## Mn3Si (trimanganese silicide) (space group Pmmn)
PBEsol+DMFT results
γel: 31.676 mJ/(mol K²)
expt.: Mn3Si (Fm-3m): Sommerfeld coefficient = 68.8 mJ/(mol K²) (roughly, at low temperatures, from the heat capacity, on a polycrystal)

## CuSe6F2 (space group P-1)
r2SCAN+rVV10 results
heat capacity Cv at 50 K: 88.2 J/(mol K)
heat capacity Cv at 100 K: 149.4 J/(mol K)
heat capacity Cv at 200 K: 194.4 J/(mol K)
heat capacity Cv at 298 K: 208.8 J/(mol K)
heat capacity Cv at 600 K: 220.5 J/(mol K)
heat capacity Cv at 1000 K: 223.2 J/(mol K)